I4PbSn (P2/m, No. 10) / vdW-DF-cx / mean atomic volume: 41 Å³ per atom
C3Nb2Ta (P-3m1, No. 164) / DFT-PBEsol / density of electronic states g(E) within roughly 0.2 eV on either side of the Fermi level: 0.333 states/eV per atom / isotropic shear modulus μ (Hill approximation): 223.4 GPa / Young's modulus (Voigt–Reuss–Hill average): 546.3 GPa / elastic constant C11: 613.5 GPa / elastic constant C12: 166.1 GPa / elastic constant C13: 206.6 GPa
gamma-TiAl (P4/mmm), -1.5% biaxial strain in the (001) plane / DFT-r2SCAN / minimum optical phonon frequency ω_min at the Γ point (imaginary modes negative): 276.7 cm-1
AsKSn (P6_3mc, No. 186) / DFT-PBEsol / cell parameter a: 4.105 Å / c-axis lattice parameter: 12.73 Å / ρ_calc: 4.161 g cm⁻³ / avg. NN distance rNN: 2.903 Å [experimental value: a = 4.103, c = 12.845 Å (diffraction)]
AuBr4Cu (P4_2/m, No. 84) / r2SCAN+rVV10 / mean atomic volume: 29 Å³ per atom
cubic caesium silver indium chloride, at 0.5 GPa / DFT-PBE (remark: doubtful) / static dielectric constant: 10
C2SiW (P3m1, No. 156) / r2SCAN+SOC / density of electronic states g(E) within roughly 0.2 eV on either side of the Fermi level: 0.247 states/eV per atom / Fermi velocity averaged over the Fermi surface: 4.909 10⁵ m/s
BiBr5Sr4 (Immm, No. 71) / r2SCAN+rVV10 / formation energy: -2.1 eV per atom
TlLu2AsSe2 (P-3m1), gap: HSE06, wavelength: 589, thickness: 500 / r2SCAN with independent particles and HSE06's gap, at 589 nm / refractive index n at 589 nm (below the direct band gap): 3.59 / birefringence Δn at 589 nm for a photon energy below the direct gap: 0.029
half-Heusler GeNiZr / DFT-r2SCAN / magnetic moment per atom: 0.0 μB per atom
ScIrSn4 (P4/nbm) / r2SCAN, from the optical spectrum / plasma frequency of the conduction electrons: 2.70 eV
O7Sn2Ta2 (I4_1md, No. 109) / r2SCAN with independent particles and HSE06's gap, at long wavelengths / static birefringence Δn (IPA): 0.060 / n(0) (IPA): 2.41
NbZr5 (Pmmm, No. 47) / DFT-PBE / mean atomic volume: 22 Å³ per atom
AgCu5Sn2 (Pm), +1% biaxial strain in the (001) plane, other dimensions held / RPBE / density of electronic states g(E) within roughly 0.2 eV on either side of the Fermi level: 0.264 states/eV per atom
zincite (zinc monoxide), -1.5% biaxial strain in the (0001) plane / GW (G0W0 from PBE) / calculated Eg^dir: 2.021 eV [experimental value: unstrained ZnO (wurtzite, P63mc): band gap = 3.37 eV]
BrFeI5La (P1, No. 1) / r2SCAN+rVV10 / ρ_calc: 4.80 g cm⁻³ / energy relative to competing phases: 94 meV/atom / atomization energy per atom: 3.27 eV per atom
AsGdNi (P6_3/mmc, No. 194) / DFT-PBE / ρ_calc: 8.56 g cm⁻³ / energy relative to competing phases: -22 meV/atom / atomization energy per atom: 4.87 eV per atom / DOS(EF): 0.37 per eV per atom
NaNb2O4 (Pnnm, No. 58) / DFT-PBE / ρ_calc: 4.96 g cm⁻³ / energy relative to competing phases: 32 meV/atom / atomization energy per atom: 6.29 eV per atom / DOS(EF): 0.54 per eV per atom
CaMn2N2 (P-3m1, No. 164) / DFT-r2SCAN / magnetic moment per atom: 0.0 μB per atom
rutile tin(IV) oxide (P4_2/mnm, No. 136) / PET-MAD-S 1.6 (machine-learned potential) / minimum optical phonon frequency ω_min at the Γ point (imaginary modes negative): 114.4 cm-1 / directionally averaged lattice thermal conductivity κL at 300 K: 43.17 W m⁻¹ K⁻¹ / lattice thermal conductivity perpendicular to the c axis at 300 K: 36.14 W m⁻¹ K⁻¹ / lattice thermal conductivity in the c direction at 300 K: 57.24 W m⁻¹ K⁻¹ / mean phonon thermal conductivity κph at 300 K, excluding phonon-isotope scattering: 45.75 W m⁻¹ K⁻¹ [experimental value: thermal conductivity = 30.3 W/(m K) (ceramic, 311 K, 98% SnO2, bulk density 6.62 g/cm3), thermal conductivity = 55 W/(m K) (rutile, in the basal plane), thermal conductivity = 98 W/(m K) (along c, 300 K)]
A15 AlV3 / SevenNet-l3i5 (machine-learned potential) / formation energy: -0.1 eV per atom
GeSi3 (P-4m2, No. 115) / PBE0 / calculated Eg^dir: 2.092 eV
MgTe2Zn (I-42d, No. 122) / r2SCAN+rVV10 / magnetic moment per atom: 0.0 μB per atom
rock-salt RbCl (Fm-3m) / DFT-PBE / mean atomic volume: 38 Å³ per atom [experimental value: volume = 35.60 Å³/atom (diffraction)]
Fr4S5Sn2 (Cm, No. 8) / DFT-HSE06 / calculated lowest direct bandgap: 3.12 eV
CdO6Sb2 (P-31m, No. 162) / DFT-PBEsol (remark: without LO-TO splitting) / maximum zone-center phonon frequency (no LO-TO splitting): 645 cm-1
F6Mn2Na (C2/m, No. 12) / DFT-PBE / magnetic moment per atom: 1.0 μB per atom
Ag2P2Si (I-42d, No. 122) / HSEsol / mean atomic volume: 18 Å³ per atom
EuOs4Si4 (I4/mmm, No. 139) / DFT-r2SCAN / calculated band gap: 0.0 eV
MgNaPbTl (F-43m, No. 216) / PBEsol, quasi-harmonic to first order / average linear thermal expansion coefficient at 300 K (PBEsol): 29.4 10⁻⁶/K / PBEsol Grüneisen parameter γ at 300 K: 1.76 / (∂P/∂T)_V at 300 K from PBEsol: 2.82 MPa/K
rhombohedral potassium metaniobate / DD-r2SCANH with spin-orbit coupling / Eg^dir − Eg (DD-r2SCANH): 0.91 eV
Al2Ge2Th (P-3m1, No. 164) / the learned potential PET-MAD, at its own relaxed structure and not DFT's / volume V after geometry optimisation with a machine-learned force field: 21.54 Å³ per atom / MLFF-predicted E_form after MLFF relaxation: -0.406 eV per atom / MLIP energy above competing phases (MLIP-relaxed structures): 16 meV/atom